Q: What does DFT (r2SCAN) give for V2CoPt6 (Fmmm)?
A: The unscreened plasma frequency is 3.83 eV, the root mean square (RMS) electron velocity on the Fermi surface is 3.35 ×10⁵ m/s, the electrical resistivity times electron MFP is 13.3 ×10⁻¹⁶ Ω m², the lowest Drude plasma frequency is 2.33 eV, the ωp,max is 4.49 eV and the ρ × λ (best axis) is 10.2 ×10⁻¹⁶ Ω m².

Task: estimate the DFT-PBEsol result for trigonal AlIn5P5Sb (P3m1, no. 156).
Answer: ΔEf -0.19 eV atom⁻¹

Task: estimate the DFT (r2SCAN) result for Ta4MnGe (P4/mcc).
Answer: maximum spin moment within an atomic sphere 1.99 μB

Q: What does r2SCAN+rVV10 give for C8H18N10S2 (P-1)?
A: The volume is 9.0 Å^3/atom.
In the lab, it shows a volume of 9.44 Å³/atom (173 K, diffraction).

Task: estimate the DFT (r2SCAN) result for monoclinic Nb2MnNiCa2Sr2O12 (Cc, no. 9).
Answer: largest local moment 2.46 μB, magnetization 0.00 T and energy advantage of parallel spin alignment over the best alternative arrangement -2 meV per magnetic atom

Q: What does r2SCAN+SOC give for orthorhombic MgCaSi (Pnma, no. 62) (remark: The undoped crystal's own electrons and holes change the coefficient by 10 μV/K or more up to 10¹⁸ per cm³ at 300 K, up to 10¹⁹ at 600 K and up to 10²⁰ at 900 K, and the second set's often at heavier doping and lower temperature too. Those values, of which some even have their sign reversed, hang on the gap, and on giving electrons and holes the same relaxation time. r2SCAN usually makes a gap too narrow. HSE06 gives these bands a gap of 0.29 eV)?
A: The 300 K conductivity-to-relaxation-time ratio (undoped) is 0.12 ×10¹⁸ per Ω m s, the 600 K conductivity-to-relaxation-time ratio (undoped) is 1.4 ×10¹⁸ per Ω m s and the 900 K conductivity-to-relaxation-time ratio (undoped) is 4.1 ×10¹⁸ per Ω m s.

Q: What does DFT (r2SCAN) give for orthorhombic Li2SiSe3 (Cmc21, no. 36)?
A: The Bader partial charge averaged over Li sites is 0.89 e, the Bader partial charge averaged over Si sites is 2.23 e and the Bader partial charge averaged over Se sites is -1.34 e.

Q: What does DFT (r2SCAN) give for cubic NiYNaH6 (F-43m, no. 216)?
A: The Vzz at the Ni nucleus is 1.25 ×10²¹ V/m², the asymmetry parameter of the electric field gradient at Ni is 0.00, the magnitude of the Ni quadrupole coupling constant is 4.90 MHz, the highest ν_NQR(Ni) is 2.45 MHz, the Vzz at the H nucleus is 0.43 ×10²¹ V/m² and the asymmetry parameter of the electric field gradient at H is 0.73.